Computed values

SrLaMg₂Ru [P4/mmm, tetragonal] by DFT-r2SCAN → formation energy per atom -0.11 eV atom⁻¹
orthorhombic RhGe by vdW-DF-cx → formation energy per atom -0.56 eV atom⁻¹; vs experimental value: formation enthalpy = -110 kJ/mol (by direct synthesis calorimetry)